Simulation summary

| Crystal | Space group | Case | Method | Remark | Volume [Å³ per atom] | measured |
|---|---|---|---|---|---|---|
| Co1 Cu1 S2 | R-3m, rhombohedral | - | r2SCAN | - | 16 | - |
| Br1 Cl6 Mn1 Rb2 | C2/m, monoclinic | - | HSE06 | - | 32 | - |
| CsCuF6 | R-3m | - | r2SCAN | - | 17 | - |
| Pt3 V2 | I4/mmm, tetragonal | - | PBEsol | - | 14 | - |
| Cu2 Ga1 Mn1 | P4/mmm, tetragonal | - | PBEsol | not the ground state; doubtful: it relaxed to a cell whose proportions differ from the given one's by over 8% | 12 | - |
| Bi2 Na1 Nb1 O6 | P2<sub>1</sub>/c, monoclinic | - | r2SCAN | - | 14 | - |
| Ba2 La1 Nb1 O6 | R-3, rhombohedral | - | r2SCAN | - | 16 | Ba2 La1 Nb1 O6 (C2/m): volume = 16.10 Å³/atom (diffraction) |
| B1 Mg3 N3 | P4/mmm, tetragonal | - | HSE06 | - | 11 | B1 Mg3 N3 (P63/mmc): volume = 12.46 Å³/atom (diffraction) |
| Se1 Te1 Zn2 | I-42d, tetragonal | - | PET-OMAD-S (machine-learned potential) | - | 25 | - |
| C1 N3 Zr6 | R3, rhombohedral | - | r2SCAN | - | 15 | - |
| Cd1 Ga2 Se3 | C2/m, monoclinic | - | r2SCAN | - | 27 | - |
| I6 In1 La1 Na2 | R3, rhombohedral | - | r2SCAN+rVV10 | - | 41 | - |
| S | P3221 | - | SCAN+rVV10 | - | 25 | S (Fddd): volume = 25.76 Å³/atom (298 K, diffraction) |
| Au3 Co1 Pd12 | P4/mmm, tetragonal | - | r2SCAN | - | 15 | - |
| LiSrN | Pnma | - | r2SCAN | - | 17 | - |
| Hg2ZnSeTe2 | Imm2 | at 6 GPa | PET-OMat-S (machine-learned potential) | - | 29 | - |
| Ag1 Cu1 In4 Ni6 | I4/mmm, tetragonal | - | vdW-DF2 | - | 16 | - |
| Ag1 Cl6 Li1 Pb1 | P-31c, trigonal | - | r2SCAN+rVV10 | - | 24 | - |
| Hf2Ti4BiSb | P-1 | - | r2SCAN | - | 20 | - |
| zinc-blende SiGe | - | under uniaxial strain of +1.2% in the [001] direction | PET-OMAD-S (machine-learned potential) | - | 21 | - |
| Ir3 Te8 | R-3, rhombohedral | - | r2SCAN+rVV10 | - | 24 | - |
| Al1 Au1 Mg2 | P6<sub>3</sub>/mmc, hexagonal | - | r2SCAN | - | 19 | - |
| K2 S4 Te1 | P1, triclinic | - | r2SCAN+rVV10 | - | 31 | - |
| cubic CdS | F-43m, cubic | under uniaxial strain of -2% in the [001] direction | LDA | - | 24 | unstrained CdS (F-43m): volume = 24.81 Å³/atom (diffraction) |